Calculated properties

PBEsol predicts that ordered In0.75Ga0.25As (space group P-4m2, #115) (+0.75% biaxial strain in the (110) plane) has a volume of 26.9 Å³ per atom.
Measurements on InFeO3 (P63/mmc) at ambient pressure find a volume of 11.67 Å³/atom (296 K, diffraction). r2SCAN gives hexagonal InFeO3 (space group P63/mmc) (at 12 GPa) (remark: not the ground state) a volume of 11.2 Å³ per atom.